Experimental results

Experiment gives H3C4Br3N2 (P-1, 48 atoms per cell, 173 K, diffraction) a cell volume of 763.8 Å³.

Experiment gives AlB2 (P6/mmm, Z = 1) a cell volume of 25.38 Å³.

Experiments find that YbSi2 (AlB2 type, P6/mmm, Z = 1) has a cell volume of 50.47 Å³.

Experiments find that UPt3 (P63/mmc, Z = 2) has a cell volume of 140.2 Å³.

Experiments find that Au (face-centered cubic, Fm-3m, 4 atoms per cell, 293 K, printed as angstrom, possibly old kX scale) has a cell volume of 67.42 Å³.

Experiments find that WC (WC type, P-6m2, 2 atoms per cell) has a cell volume of 20.6 Å³.

Experiments find that Na3PS2O2 (Pbca, 64 atoms per cell, diffraction) has a cell volume of 1163 Å³.

Experiment gives Bi (R-3m, hexagonal axes, 6 atoms per cell, X-ray diffraction) a cell volume of 212.4 Å³.

Experiments find that AlCuCl4 (Pna21, 24 atoms per cell, 293 K, diffraction) has a cell volume of 601.4 Å³.

Experiment gives UOs3B2 (hexagonal CeCo3B2 type, P6/mmm, Z = 1, subcell) a cell volume of 78.62 Å³.

Experiment gives CoSi2 (CaF2 type (C1), Fm-3m, 12 atoms per cell, X-ray diffraction) a cell volume of 154.6 Å³.

Experiment gives TiCdO3 (Pnma, Z = 4, 300 K, high-resolution neutron powder diffraction) a cell volume of 219.2 Å³.

Experiments find that BaGe2P2 (P42mc, Z = 4, diffraction) has a cell volume of 493.3 Å³.

Experiments find that DyAlGe (Cmcm, 12 atoms per cell, 295 K, powder X-ray diffraction) has a cell volume of 239.5 Å³.

Experiment gives NbSe2 (P63/mmc, 6 atoms per cell, powder XRD) a cell volume of 129.1 Å³.

Experiment gives Rb2NaMnO4 (P21/m, Z = 2, 293 K, diffraction) a cell volume of 280.8 Å³.